Computed values

Formula; Symmetry; Case; Method; Result; measured
Ac6RuI10; P-1, No. 2; -; r²SCAN+rVV10; mean atomic volume 45.1 Å³ per atom; -
Os2VAl; Fm-3m, No. 225; -; r2SCAN; "ΔE vs. competing phases -96 meV/atom; Fermi-level density of states 0.16 per eV per atom"; -
ReAlSi; P4/nmm, No. 129; -; LDA; mean atomic volume 13.2 Å³ per atom; -
MoAu; Pm-3m, No. 221; -; LDA; mean atomic volume 15.9 Å³ per atom; -
Ba4CeMn3O12; R-3m, No. 166; -; r²SCAN+U; "mass density 6.19 g/cm3; ΔE vs. competing phases -9 meV/atom"; -
Pt2ZnAl(110); Fm-3m, No. 225; -; r2SCAN; surface energy σ 1.19 J m⁻²; -
AgInAsI(11-20); R3m, No. 160; 8.6 Å film; LDA; conduction band minimum below the vacuum level 4.26 eV; -
MoO3; P21/m; no spin; r²SCAN+rVV10; theoretical minimum direct energy gap 2.23 eV; MoO3 (orthorhombic alpha-MoO3, Pnma): smallest direct gap 3.2 eV (nanostructure, diffuse reflectance spectroscopy)
NbSCl; P6_3mc, No. 186; -; r²SCAN+rVV10; "mass density 4.57 g/cm3; ΔE vs. competing phases 57 meV/atom; cohesive energy per atom 5.15 eV per atom"; -
CaMgN; R-3m; -; PBEsol; "phonon contribution to the resistivity at T = 300 K along the best-conducting axis 20.19 micro-ohm cm; electrical resistivity anisotropy ratio (max/min) 3.19; electron-phonon resistivity at 77 K in the Ziman approximation 3.26 micro-ohm cm; temperature coefficient of resistivity (TCR) due to electron-phonon scattering at 300 K 0.39 % per K; τ_Drude(300 K) 27.8 fs; plasma frequency (PBEsol) 2.59 eV"; -
PbZnS2; P-4m2, No. 115; -; RPBE; theoretical band gap 0.78 eV; -
LuRuCH; Pmmm, No. 47; -; r2SCAN; "mass density 10.17 g/cm3; ΔE vs. competing phases 93 meV/atom; cohesive energy per atom 5.51 eV per atom; Fermi-level density of states 0.33 per eV per atom"; -